First-principles data

At the MS-B86bl level, SrAg5 (F-43m) shows a calculated band gap of 0.00 eV.
According to HSE06, Ir2Co3Ni3 (Pmn21) (2 + 2 superlattice) has a calculated band gap of 0.00 eV.
According to HSE06, C28H32ClCuN8S4 (I-4) has a calculated band gap of 3.79 eV.
At the HSE06 level, KCuPdF6 (P2) shows a calculated band gap of 2.07 eV.
At the LAK level, TiNi2Ge (P6_3/mmc) (with the lattice vectors of ZrNi2Ge) shows a calculated band gap of 0.00 eV.
According to PBEsol, cooperite (platinous sulfide) (uniaxial [100] strain of -1%) has a calculated band gap of 0.48 eV. Experiment gives unstrained PtS (P42/mmc) an optical gap of 0.8 eV (300 K, direct).
At the HSE06 level, YNb3O6 (P6_322) shows a calculated band gap of 2.20 eV.
According to HSE12, MoGe (Cmcm) has a calculated band gap of 0.00 eV.
At the HISS level, a (001) slab of KTiPSe5 (C2/m) (13.1 Å thick film) shows a calculated band gap of 2.21 eV.
At the HSE06 level, Li3FeO3 (Pnma) shows a calculated band gap of 4.38 eV.
At the TASK level, YSc2AlN4 (R-3m) (+0.8% equibiaxial strain in (10-10)) shows a calculated band gap of 1.03 eV.
At the r2SCAN level, a (110) slab of PtPdTe4 (C2/m) (4.0 Å thick film) shows a calculated band gap of 0.00 eV.
At the LAK level, NbPt2 (Immm) shows a calculated band gap of 0.00 eV.
At the HSE06 level, Al4SnSb2Te (I-42m) shows a calculated band gap of 1.63 eV.
According to r2SCAN, CaYAuGa (P4mm) has a calculated band gap of 0.00 eV.
According to HSE06, K3Np3HfS8 (R-3m) has a calculated band gap of 1.03 eV.
At the PBEsol level, Y4Zn3Ga (R-3m) (1 GPa) shows a calculated band gap of 0.00 eV.
According to r2SCAN, Yb6RuO12 (R-3) has a calculated band gap of 0.00 eV.
At the LDA level, zircon-type lutetium vanadate shows a calculated band gap of 2.85 eV. In the lab, LuVO4 (I41/amd) shows a band gap of 3.79 eV (normal-incidence reflectance maximum).
According to r2SCAN, a (100) slab of LiRaAgAs2 (I-4m2) (6.9 Å thick film) has a calculated band gap of 0.00 eV.
At the HSE06 level, WTiMo2O8 (Cm) shows a calculated band gap of 0.00 eV.
According to OFR2, Ta2MoPd (Fm-3m) has a calculated band gap of 0.00 eV.
According to HSE12s, Al5As2Sb3 (Cm) has a calculated band gap of 1.63 eV.
At the HSE06 level, Li3HoEr2Te6 (C2/m) (remark: 4f levels left out) shows a calculated band gap of 1.58 eV.
At the DD-RSH-CAM level, CdHgZn2Te4 (P-42m) shows a calculated band gap of 1.47 eV.
According to HSE06, burnt lime (CaO) (P6_3/mmc) has a calculated band gap of 5.55 eV. Experimentally, CaO (Fm-3m) has a band gap of 7.0 eV.
At the r2SCAN level, Fe3Pd3Pt2 (Pmmm) shows a calculated band gap of 0.00 eV.
At the HSE06 level, HCdOF (Pmn2_1) shows a calculated band gap of 3.75 eV.
At the PBEsol level, MgAl2Se4 (I422) shows a calculated band gap of 0.44 eV.
According to r2SCANh, GeNb2O5S (Cc) has a calculated band gap of 1.75 eV.
According to DD-PBE0+SOC, HgCN2 (R-3m) has a calculated band gap of 1.77 eV.
At the HSE06 level, a (110) slab of WPt5Cu4 (P4/mmm) (3.9 Å thick film) shows a calculated band gap of 0.00 eV.